Simulation summary

Formula & Symmetry & System & Functional & Calculated band gap [eV] & experimental value \\
\hline
AlTe & C2/m & - & r²SCAN+D3(BJ) & 1.78 & - \\
LaBiAl2O6 & Cmc21 & - & DD-RSH-CAM with spin-orbit coupling & 4.95 & - \\
KBa$_3$NbO$_6$ & R-3c & - & HSE & 4.76 & - \\
Sr$_4$N$_2$BrCl & R-3m & - & HSE & 2.93 & - \\
Ag$_2$CuZnCl$_6$ & P1 & - & r²SCAN & 0.31 & - \\
Cd$_4$TeSe$_3$ & Pmm2 & - & GW (G0W0@r²SCAN) & 1.50 & - \\
CaIn2O4 & Cmcm & +1% biaxial strain in the (100) plane & r²SCANh & 3.10 & unstrained CaIn2O4 (orthorhombic, Pnma): band gap 3.88 eV (powder, diffuse reflectance) \\
CaSn$_2$Te$_3$ & P-3m1 & - & HSE & 0.97 & - \\
Zr$_2$AgAuIn$_4$ & Amm2 & - & HSE & 0.00 & - \\
NiZnGa & Amm2 & - & r²SCAN & 0.00 & - \\
Ca$_4$MgTe$_5$ & R-3m & - & SOGGA & 1.43 & - \\
Li4Pd2GaAl & P-6m2 & - & mBEEF & 0.00 & - \\